First-principles data

- Nb2Si (I4/mcm), (100) surface, 9.2 Å film: PBEsol electronic DOS in a window of about ±0.2 eV centered on the Fermi energy 0.871 states/eV per atom
- ZrTiGeSi3(100) surface (No. 5), d_slab = 4.3 Å: r2SCAN+rVV10 (remark: doubtful) electronic DOS in a window of about ±0.2 eV centered on the Fermi energy 0.404 states/eV per atom
- molybdenum diphosphide (No. 12), lattice parameters set to NbP2 values: PBEsol electronic DOS in a window of about ±0.2 eV centered on the Fermi energy 0.342 states/eV per atom
- TiNbPd4 (No. 47): HSE06 electronic DOS in a window of about ±0.2 eV centered on the Fermi energy 0.544 states/eV per atom
- Mn2Ge (No. 194), strained +4.5% in shear between [0001] and [11-20]: r2SCAN electronic DOS in a window of about ±0.2 eV centered on the Fermi energy 0.498 states/eV per atom, spin polarization around the Fermi energy -22.73 %, largest local spin magnetic moment μ_spin 3.458 Bohr magnetons, strain-induced change in total energy 4.720 meV/atom, τ 2.451 GPa
- MoReGaC (No. 164), lattice parameters set to MoMnGaC values: rMGGAC electronic DOS in a window of about ±0.2 eV centered on the Fermi energy 0.735 states/eV per atom
- RhCu3Al6 (P3m1): mBEEF electronic DOS in a window of about ±0.2 eV centered on the Fermi energy 0.175 states/eV per atom
- copper germanium sulfide(010) surface (No. 44), d_slab = 16.5 Å: SG4 electronic DOS in a window of about ±0.2 eV centered on the Fermi energy 0.077 states/eV per atom
- Li2Al (No. 63), lattice parameters set to Li2Ga values: r2SCAN electronic DOS in a window of about ±0.2 eV centered on the Fermi energy 0.235 states/eV per atom
- L12-ordered CrPt3, (110) plane strained biaxially by -1.5%: PBEsol electronic DOS in a window of about ±0.2 eV centered on the Fermi energy 1.141 states/eV per atom, mean Fermi speed 3.285 10⁵ m/s, spin polarization around the Fermi energy 57.21 %, largest local spin magnetic moment μ_spin 2.619 Bohr magnetons, magnetocrystalline anisotropy energy (positive for an easy axis) -0.352 meV/atom, K_MCA (> 0 for an easy axis) -3.989 MJ/m³; vs experiment: unstrained CrPt3 (Pm-3m): ordered moment = 2.88 μB (for Cr, polarized neutron diffraction)
- MnNiSb2 (P-3m1): AM05 (remark: not the ground state) electronic DOS in a window of about ±0.2 eV centered on the Fermi energy 0.798 states/eV per atom, mean Fermi speed 4.278 10⁵ m/s, spin polarization around the Fermi energy -39.73 %, largest local spin magnetic moment μ_spin 3.449 Bohr magnetons
- V2MoFe (Fm-3m), on the lattice of V2CrFe: PBEsol electronic DOS in a window of about ±0.2 eV centered on the Fermi energy 0.485 states/eV per atom, largest local spin magnetic moment μ_spin 0.000 Bohr magnetons